First-principles data

Crystal & Space group & System & experiment & Method & Remark & Result \\
\hline
Y$_4$Bi$_3$As & No. 221 & - & - & PET-OMAD-S (machine-learned potential) & - & formation energy -1.1 eV per atom \\
AgRh & P4/mmm & - & - & PBEsol & - & density 11.59 g/cm³; mean distance to the nearest neighbour 2.690 Å; mean distance from Rh to its 12 nearest neighbours 2.779 Å; mean distance from Ag to its 12 nearest neighbours 2.779 Å \\
CuSe6Cl2 & P-1 & - & - & r2SCAN+rVV10 & - & density 4.50 g/cm³; energy above competing phases 29 meV/atom; cohesive energy 2.79 eV/atom \\
w-BN & - & -1.2% biaxial strain in the (10-10) plane & unstrained BN (F-43m): volume 5.91 Å³/atom (diffraction) & PET-OMat-S (machine-learned potential) & - & volume 6 Å³ per atom \\
wurtzite ZnTe & - & - & volume 27.59 Å³/atom (diffraction) & PET-MAD-S 1.6 (machine-learned potential) & - & volume 29 Å³ per atom \\
Rb & Im-3m & +0.8% biaxial strain in the (001) plane & unstrained Rb (bcc, Im-3m): resistivity 13.1 μΩ cm (298 K), resistivity 12.5 μΩ cm (293 K) & r2SCAN & doubtful: the k-mesh, or the interpolation on it, may be too coarse & resistivity from phonons at 300 K (in the basal plane) 4.965 μΩ cm; resistivity from phonons at 300 K (along c) 4.984 μΩ cm; electron-phonon coupling constant λ 0.097; electrons' mean free path at 300 K 53.48 nm \\
WMo$_3$ & No. 10 & - & - & EAM (force field) & - & lowest optical phonon at the zone centre (negative if imaginary) 144.5 cm⁻¹ \\
Li4CoCu7Si4 & P-43m & - & - & r2SCAN & - & volume 11 Å³ per atom \\